According to r2SCAN, Cr₄SnSe₈ in R3̄m has a phonon entropy Sph(50 K) of 61 J/(mol K), a phonon entropy Sph(100 K) of 176 J/(mol K), a phonon entropy Sph(200 K) of 358 J/(mol K), a phonon entropy Sph(298 K) of 477 J/(mol K), a phonon entropy Sph(600 K) of 698 J/(mol K) and a phonon entropy Sph(1000 K) of 862 J/(mol K).

At the r2SCAN level, CrMnGaC in P3̄m1 shows an energy above hull (E_hull) of 20 meV/atom, a cohesive energy of 4.41 eV per atom, a total density of states (TDOS) at EF of 0.39 per eV per atom, a bare Sommerfeld coefficient of 3.64 mJ/(mol K²) and a crystal density of 6.92 g/cm³.

According to PBEsol+DMFT, Fe₅Ga₂Si in I4/mmm has a Sommerfeld coefficient of 58.272 mJ/(mol K²).

At the r2SCAN level, Cu₂Ag₃ in C2/m shows an energy above hull (E_hull) of 58 meV/atom, a cohesive energy of 3.22 eV per atom, a total density of states (TDOS) at EF of 0.28 per eV per atom, a bare Sommerfeld coefficient of 3.35 mJ/(mol K²) and a crystal density of 10 g/cm³.

At the r2SCAN level, Nb₂MnCo₉ in P4/mmm shows an energy above hull (E_hull) of 123 meV/atom, a cohesive energy of 4.86 eV per atom, a total density of states (TDOS) at EF of 0.70 per eV per atom, a bare Sommerfeld coefficient of 19.8 mJ/(mol K²) and a crystal density of 8.97 g/cm³.

At the PBEsol+DMFT level, Ni5GaAs in P4/mmm shows a Sommerfeld coefficient of 3.514 mJ/(mol K²).

At the r2SCAN level, Ti₅Ta₄Nb₂ in P1̄ shows an energy above hull (E_hull) of 58 meV/atom, a cohesive energy of 6.14 eV per atom, a total density of states (TDOS) at EF of 1.41 per eV per atom, a bare Sommerfeld coefficient of 36.5 mJ/(mol K²), a crystal density of 9.79 g/cm³ and a formation enthalpy with spin-orbit coupling of 0.050 eV per atom.

At the r2SCAN level, Ti₃GaC in Pm3̄m shows a direction-averaged CLTE at 300 K of 6.923 ppm/K, a heat-capacity-weighted average of the mode Grüneisen parameters at 300 K of 1.390, a CP(T = 300 K) of 106.10 J/(mol K) and a S_298.15 of 123.10 J/(mol K).

At the r2SCAN+rVV10 level, amorphous Hf85Si15 oxynitride with 50% N (remark: a learned potential made the glass) shows a vibrational entropy at 300 K of 2.36 k_B per atom and a vibrational zero-point energy of 73.5 meV/atom.

At the PBEsol+DMFT level, a (0 0 1) slab of Co₄GaSe₈ in F4̄3m (10.0 Å film) shows a Sommerfeld coefficient of 20.09 mJ/(mol K²).

According to r2SCAN, ScNiSn in Pnma has an energy above hull (E_hull) of 0.0 meV/atom, a cohesive energy of 4.63 eV per atom, a total density of states (TDOS) at EF of 0.44 per eV per atom, a bare Sommerfeld coefficient of 3.15 mJ/(mol K²), a crystal density of 6.84 g/cm³ and a formation enthalpy with spin-orbit coupling of -0.647 eV per atom.

According to r2SCAN, ThSi₂ in I4₁/amd has an energy above hull (E_hull) of 14 meV/atom, a cohesive energy of 5.71 eV per atom, a total density of states (TDOS) at EF of 0.68 per eV per atom, a bare Sommerfeld coefficient of 4.80 mJ/(mol K²), a crystal density of 7.77 g/cm³ and a formation enthalpy with spin-orbit coupling of -0.612 eV per atom. In experiments on it, the density is 7.96 g/cm³ (α) and the formation enthalpy is -167 kJ/mol (by direct synthesis calorimetry).

According to r2SCAN+rVV10, β-AuSe has an energy above hull (E_hull) of 0.0 meV/atom, a cohesive energy of 3.35 eV per atom, a total density of states (TDOS) at EF of 0.04 per eV per atom, a bare Sommerfeld coefficient of 0.20 mJ/(mol K²), a crystal density of 9.78 g/cm³ and a formation enthalpy with spin-orbit coupling of -0.081 eV per atom. Experimentally, it has a formation enthalpy of -8.36 kJ/mol, or -0.0433 eV per atom (with 3–5% of the gold replaced by silver, at 298 K, by solid-state galvanic cells).

According to r2SCAN, EuPdAl₄Si₂ in P4/mmm has an energy above hull (E_hull) of 0.0 meV/atom, a cohesive energy of 4.28 eV per atom, a total density of states (TDOS) at EF of 0.24 per eV per atom, a bare Sommerfeld coefficient of 4.64 mJ/(mol K²) and a crystal density of 4.84 g/cm³.

According to r2SCAN, ScPd₃Au₃ in R3̄ has an energy above hull (E_hull) of 60 meV/atom, a cohesive energy of 4.30 eV per atom, a total density of states (TDOS) at EF of 0.46 per eV per atom, a bare Sommerfeld coefficient of 7.56 mJ/(mol K²), a crystal density of 13.65 g/cm³ and a formation enthalpy with spin-orbit coupling of -0.502 eV per atom.

According to r2SCAN, La₆In₅Sn in Immm has an energy above hull (E_hull) of 50 meV/atom, a cohesive energy of 3.90 eV per atom, a total density of states (TDOS) at EF of 0.39 per eV per atom, a bare Sommerfeld coefficient of 11.2 mJ/(mol K²), a crystal density of 6.83 g/cm³ and a formation enthalpy with spin-orbit coupling of -0.671 eV per atom.